Measurements on unstrained Mg2Si (Fm-3m) find an electron mobility of 400 cm²/(V s) (298 K) and a hole mobility of 65 cm²/(V s) (300 K, Hall mobility). PBEsol on HSE06 bands + SOC predicts that beta-Mg2Si (-2.25% uniaxial strain parallel to [110]) has a directionally averaged electron mobility at 300 K of 508.6 cm²/(V s), a μe along the stress axis at 300 K of 365.5 cm²/(V s), a mean transverse electron mobility (⊥ to the loading axis, 300 K) of 580.1 cm²/(V s), a p-type carrier mobility at 300 K (orientational average) of 281.1 cm²/(V s) and a longitudinal hole mobility μh (along the stress, T = 300 K) of 583.1 cm²/(V s).